Reported measurements

compound & method & volume of the unit cell \\
\hline
Ba3Al2Si3O12 (Ia-3d, Z = 8, diffraction) & experiment & 1875 Å³, or 11.72 Å³ per atom \\
V3Pt (Pm-3n, 8 atoms per cell, diffraction) & experiment & 111.6 Å³, or 13.95 Å³ per atom \\
Ba2YCu3O7 (Pmmm, 13 atoms per cell, diffraction) & experiment & 172.1 Å³, or 13.24 Å³ per atom \\
Ga3Ir (P42/mnm, 16 atoms per cell, powder XRD) & experiment & 274.3 Å³, or 17.15 Å³ per atom \\
Ba6Mn5O16 (Cmce, Z = 4, diffraction) & experiment & 1500 Å³, or 13.88 Å³ per atom \\
Al (Fm-3m, 4 atoms per cell) & experiment & 66.43 Å³, or 16.61 Å³ per atom \\
HfC (B1 (NaCl), Fm-3m, 8 atoms per cell, MC_x) & experiment & 99.64 Å³, or 12.45 Å³ per atom \\
H14PbC4Br4N2 (P-1, 50 atoms per cell, 173 K, diffraction) & experiment & 655.7 Å³, or 13.11 Å³ per atom \\
Mg2Pb (Fm-3m, 12 atoms per cell) & experiment & 316.5 Å³, or 26.38 Å³ per atom \\
SrMn2As2 (trigonal CaAl2Si2-type, P-3m1, Z = 1, 300 K, hexagonal setting, powder XRD Rietveld) & experiment & 116.7 Å³, or 23.34 Å³ per atom \\
La7Ni16 (I-42m, 46 atoms per cell, diffraction) & experiment & 784.9 Å³, or 17.06 Å³ per atom \\
MnP2O6 (C2/c, 72 atoms per cell, diffraction) & experiment & 906.2 Å³, or 12.59 Å³ per atom \\
Cs2PuCl6 (P-3m1, 9 atoms per cell, diffraction) & experiment & 290.3 Å³, or 32.26 Å³ per atom \\
K2TcI6 (P21/c, 18 atoms per cell, diffraction) & experiment & 694.7 Å³, or 38.60 Å³ per atom \\
HfAl2 (Zn2Mg type, P63/mmc, Z = 4) & experiment & 204.9 Å³, or 17.08 Å³ per atom \\
LiCl (rock salt, Fm-3m, Z = 4, X-ray diffraction) & experiment & 136 Å³, or 17.00 Å³ per atom \\
Lu6Ge4O17 (P2/c, Z = 2, diffraction) & experiment & 727.2 Å³, or 13.47 Å³ per atom \\
Cs3HSe2O8 (P21/m, Z = 2, diffraction) & experiment & 529.5 Å³, or 18.91 Å³ per atom \\
UPb3 (AuCu3 type, Pm-3m, 4 atoms per cell, powder) & experiment & 109.9 Å³, or 27.48 Å³ per atom \\
Se (P3121, 3 atoms per cell, powder, X-ray diffraction reference card) & experiment & 81.78 Å³, or 27.26 Å³ per atom \\
ScRh2Ga (Fm-3m, 16 atoms per cell, polycrystal, Guinier powder XRD) & experiment & 237.4 Å³, or 14.84 Å³ per atom \\
YbAsO4 (I41/amd, Z = 4, 293 K, diffraction) & experiment & 303.4 Å³, or 12.64 Å³ per atom \\
BH4C6BrO2 (C2/c, 56 atoms per cell, 120 K, diffraction) & experiment & 677.2 Å³, or 12.09 Å³ per atom \\
DyTlS2 (R-3m, hexagonal axes, Z = 3, diffraction) & experiment & 310.2 Å³, or 25.85 Å³ per atom \\
CeGa3Pd2 (P6/mmm, 6 atoms per cell, diffraction) & experiment & 107.3 Å³, or 17.88 Å³ per atom \\
Mg2Si (anti-fluorite, Fm-3m, 12 atoms per cell) & experiment & 261 Å³, or 21.75 Å³ per atom \\
LaCrO3 (orthorhombic perovskite, Pnma, Z = 4, 300 K, Pbnm setting) & experiment & 234.2 Å³, or 11.71 Å³ per atom \\
SrSn2As2 (R3m, hexagonal axes, Z = 3, diffraction) & experiment & 409.1 Å³, or 27.27 Å³ per atom \\
BaH5C3SO6 (P21/m, Z = 4, 295 K, diffraction) & experiment & 724.1 Å³, or 11.31 Å³ per atom \\
SrO (rock salt, Fm-3m, 8 atoms per cell, 298 K) & experiment & 135.8 Å³, or 16.97 Å³ per atom \\
Na2C2 (I41/acd, Z = 8, 298 K, powder X-ray diffraction) & experiment & 585.3 Å³, or 18.29 Å³ per atom \\
DySb (Fm-3m, Z = 4) & experiment & 232.6 Å³, or 29.08 Å³ per atom \\